1. Ta2MnAl3 in R-3m: DFT-r2SCAN product of resistivity and electron mean free path along the least favourable axis 29.7 ×10⁻¹⁶ Ω m²
2. Ba3Mg4In4 in Immm, no. 71: DFT-r2SCAN shear modulus G 20.6 GPa, Young's modulus 50.8 GPa, Poisson's ratio ν 0.23, density 4.58 g/cm³, hydrostatic bulk modulus 31.0 GPa, A_U 0.25
3. BaZr4N6 in Cmcm, no. 63: DFT-r2SCAN theoretical bandgap 0.8 eV
4. TiTa2Fe8Al in P3m1, no. 156: DFT-r2SCAN g(E_F) 0.64 per eV per atom
5. YAuZnIn in F-43m, no. 216: DFT-r2SCAN bulk modulus K 88 GPa
6. Li2HgGeS2Te2 in Fmm2, no. 42: WC lowest zone-centre optic mode frequency (negative when imaginary) 11.04 cm-1
7. AgZrNO in P4/mmm, at 2.5 GPa: r2SCAN-L volume per atom 12 Å3/atom
8. CaPdSb in P-6m2, no. 187: DFT-r2SCAN g(E_F) 0.34 per eV per atom
9. Li2SnGeSe4 in Cm, no. 8: DFT-HSE06 theoretical bandgap 2.1 eV
10. RbNa2H2F in I4/mmm, no. 139: rSCAN formation energy per atom -1.1 eV/atom
11. amorphous hafnium aluminum oxynitride (Al/(Hf+Al) = 0.49, N/(N+O) = 0.34): r2SCAN with HSE06's shift (remark: a learned potential made the glass) theoretical Tauc gap 3.78 eV, refractive index (633 nm) 2.140
12. Cs2CdV2O6Cl2 in Cm, no. 8: DFT-r2SCAN ε(0) 10
13. RuIn3 in P42/mnm: rVV10 formation energy per atom -0.1 eV/atom
14. olivine Mg2SiO4: r2SCAN+rVV10 bulk modulus K 135 GPa; vs expt.: bulk modulus = 129 GPa (olivine, single crystal, Brillouin scattering)
15. Y4CoSe3 in P2/c, no. 13: DFT-r2SCAN (remark: the crystal is unstable) energy liberated by reaction with solid Al 1.57 eV per Al atom
16. Li2VF6 in P42/mnm: r2SCAN+U shear modulus G 34 GPa, Young's modulus 85 GPa
17. RhSbS in P2_13, no. 198: vdW-DF2 (remark: doubtful: it includes the strain energy of another functional's geometry) formation energy per atom -0.4 eV/atom
18. 3R-MoTe2 in R3m, Tm on Mo's site: r2SCAN+rVV10 with HSE06 band edges (remark: further charges may be stable) number of unpaired electrons outside 4f shells in charge state 0 3, number of unpaired electrons outside 4f shells in charge state -1 2
19. KBiP4O12 in P2_1, no. 4: DFT-r2SCAN theoretical smallest direct gap 5.73 eV, theoretical band gap with SOC 4.36 eV
20. Na14Mg2S9 in P-3, no. 147: r2SCAN shifted to the HSE06 gap refractive index extrapolated to infinite wavelength 1.82, high-frequency dielectric constant 3.30, refractive index at a wavelength of 589 nm 1.88, Δn(λ → ∞) 0.006, 589 nm birefringence 0.007, ν_d 17
21. C14H17N5OS2Zn in P-1, no. 2: r2SCAN+rVV10 shifted to the HSE06 gap lowest photon energy with direct absorption coefficient α_dir ≥ 1 μm⁻¹ 3.24 eV, theoretical onset energy in excess of the band gap E_g 0.00 eV, lowest photon energy with direct absorption coefficient α_dir ≥ 10 μm⁻¹ 3.35 eV, α at 589 nm (direct transitions only) 0.00 per μm, η_max of an ideal 0.5 μm thick solar cell (direct transitions only) 2.4 %
22. Mg2Al2S5 in P-3m1, electrons: r2SCAN+SOC peak thermoelectric power factor per relaxation time at room temperature 21 ×10¹⁰ W/(m K² s), peak thermoelectric power factor per relaxation time at 600 K 54 ×10¹⁰ W/(m K² s), peak thermoelectric power factor per relaxation time at 900 K 86 ×10¹⁰ W/(m K² s)
23. cubic InP(110) deposited on orthorhombic BaZnF4(010): r2SCAN+rVV10 work of separation per unit area 0.70 J/m^2, shortest interatomic distance across the interface 2.33 Å, interface dipole barrier 1.09 eV
24. W3Mn20C6 in R-3m: DFT-r2SCAN ⟨V_Bader⟩(W) 16.4 Å^3, ⟨V_Bader⟩(Mn) 10.3 Å^3, ⟨V_Bader⟩(C) 9.7 Å^3